DFT results

| compound | symmetry | case | functional | remark | result | observed |
|---|---|---|---|---|---|---|
| monoclinic Pb$_4$Se$_2$TeS | Cm, #8 | - | LDA | - | Voigt–Reuss–Hill shear modulus 31.68 GPa; Hill Young's modulus E$_H$ 79.73 GPa; max. Γ phonon freq. (computed cell) 176.5 cm^-1; alloy formation enthalpy from the C2/m parent compounds Pb$_2$SeTe and Pb$_2$SeS 6.087 meV/atom; Hill-averaged Poisson ratio 0.258; polycrystalline longitudinal elastic wave velocity v$_l$ 3.357 km/s | - |
| triclinic SrIn$_7$Sn$_4$ | P$\bar{1}$, #2 | - | r2SCAN | - | DOS at E$_F$ 0.36 per eV per atom | - |
| trigonal K$_6$V$_3$Cl$_{14}$ | P3, #143 | - | r²SCAN+U+rVV10 | - | ⟨V$_{Bader}$⟩(K) 20.5 Å3; ⟨V$_{Bader}$⟩(V) 11.3 Å3; ⟨V$_{Bader}$⟩(Cl) 33.6 Å3 | - |
| cubic Li$_3$NbO$_4$ | I$\bar{4}$3m, #217 | Mg replacing Li | HSE06 | further charges may be stable | zero-phonon transition energy for hole capture by the q = 0 defect 4.64 eV; Franck–Condon relaxation energy on hole trapping by the 0 charge state 1.13 eV; mean phonon energy ħω for hole capture at q = 0 78 meV; Huang–Rhys factor (lower bound) for hole capture in the 0 charge state 14.5; classical hole capture barrier (q = 0) 2.73 eV; luminescence band maximum for radiative capture of a hole by the defect with charge 0 3.51 eV | - |
| Ti3RhIr2 | P4/mmm | - | r2SCAN | - | CIELAB lightness L* 78; a* coordinate in CIELAB color space 0.00; CIELAB b* 0.00; CIE 1976 a,b chroma 0.00 | - |
| orthorhombic Cs$_2$RuO$_4$ | Pnma, #62 | - | r2SCAN | - | volume 23 Å³ per atom | - |
| orthorhombic V$_2$Fe$_3$Pt$_3$ | Pmmm, #47 | - | r2SCAN | metallic, and in good metals electrons carry most of the heat | bulk modulus divided by modulus of rigidity 1.83; speed of sound (longitudinal) 5.02 km/s; transverse wave speed c$_T$ 2.82 km/s; average sound speed v$_{avg}$ 3.14 km/s; Debye temperature 391 K; glass limit of κ$_{lat}$ 1.0 W m⁻¹ K⁻¹ | - |
| monoclinic Mg$_4$SnSe$_6$ | Cc, #9 | F replacing Se, site 4a at 0.12 0.27 0.29, in the growth that favours it most | r²SCAN+rVV10 with HSE06 band edges | - | ΔE$_f$(q = +1) with the Fermi energy at the VBM -0.04 eV; ΔE$_f$(q = 0) with the Fermi energy at the VBM 1.62 eV; ΔE$_f$(q = -1) with the Fermi energy at the VBM 2.83 eV | - |
| cubic Mg$_6$TiO$_8$ | Fm$\bar{3}$m, #225 | - | HSE06 | - | volume 10 Å³ per atom | - |
| rhombohedral Na$_3$SmBr$_6$ | R$\bar{3}$, #148 | conduction electrons | r²SCAN + SOC | The electrons are so heavy that they may hop rather than move in bands, which the calculation assumes | Seebeck coefficient at 300 K and a carrier concentration of 1e+18 cm⁻³ -744 μV/K; Seebeck coefficient at 300 K and a carrier concentration of 1e+19 cm⁻³ -546 μV/K; Seebeck coefficient at 300 K and a carrier concentration of 1e+20 cm⁻³ -348 μV/K; Seebeck coefficient at 300 K and a carrier concentration of 1e+21 cm⁻³ -150 μV/K | - |
| ordered GaTe<sub>0.25</sub>Se<sub>0.25</sub>S<sub>0.5</sub> | Cm | (100) plane strained biaxially by +2%, remaining dimensions unchanged | PET-OMAD-S+D3(BJ) (machine-learned potential) | - | lowest q = 0 optical phonon frequency ν$_{opt}$ (minus sign if imaginary) 55.38 cm^-1 | - |
| trigonal Sr$_3$Ta$_2$HfO$_9$ | P$\bar{3}$m1, #164 | - | revTPSS | - | density of electronic states g(E) within roughly 0.4 eV on either side of the Fermi level 0.211 states/eV per atom | - |
| elpasolite Rb$_2$NaYF$_6$ | - | (111) slab, a half layer of Na termination above RbF$_3$ | r2SCAN | - | perpendicular relaxation of the outermost sodium atoms away from the slab's central plane -0.21 angstrom | - |
| orthorhombic Cu(NO$_3$)$_2$ | Fdd2, #43 | - | r²SCAN+U+rVV10 | - | calculated minimum vertical gap between the valence and conduction bands 2.13 eV | - |
| La3Ta2N6 | I4/mmm | - | r2SCAN | - | La 5d PDOS at E$_F$ (states/eV/La atom) 0.20; La 4f PDOS at E$_F$ (states/eV/La atom) 0.071; Ta 5d PDOS at E$_F$ (states/eV/Ta atom) 0.30; N 2p PDOS at E$_F$ (states/eV/N atom) 0.040 | - |
| orthorhombic LiTiF$_5$ | Immm, #71 | - | r²SCAN + SOC | - | valence-band spin splitting 0.00 meV; coefficient α of the SOC-induced valence-band spin splitting 0.00 eV Å; spin splitting Δ$_{CB}$ 0.00 meV; spin-splitting coefficient α$_{CB}$ 0.00 eV Å | - |
| cubic Sc$_2$Rh$_2$O$_7$ | Fd$\bar{3}$m, #227 | - | r2SCAN | - | imaginary dielectric function ε$_2$ (interband only) at 3 eV 1.9; imaginary dielectric function ε$_2$ (interband only) at 5 eV 8.0 | - |
| orthorhombic NdNiAl$_4$ | Cmcm, #63 | - | r2SCAN | - | interband ε$_2$ averaged over 800–2500 nm 38 | - |
| WMoRu3Ir3 | Amm2 | - | PBEsol | - | volume 14 Å³ per atom | - |
| MgHCl | P63/mmc | +2.25% biaxial strain in the (11-20) plane | PBEsol | - | calculated band gap 2.8 eV | - |
| tetragonal BaMnAsF | P4/nmm, #129 | neutral Mn-site vacancy, Mn-rich | r2SCAN | - | formation energy without structural relaxation 2.69 eV; change in total magnetization 3 μB | - |
| Ca(111) on a Bi$_2$Te$_2$S(0001) substrate | - | - | r²SCAN+rVV10 | this method failed a lab check: work of separation | work of separation (WoS) 2.83 J/m2 | - |
| CrB-type ZrPt | - | - | r2SCAN | - | volume 19 Å³ per atom | ZrPt (Pm-3m): volume = 18.13 Å³/atom (diffraction) |
| monoclinic KSrY(BO$_3$)$_2$ | P2$_1$/m, #11 | - | HSE06 | - | calculated minimum vertical gap between the valence and conduction bands 5.69 eV; calculated band gap with SOC 5.69 eV | - |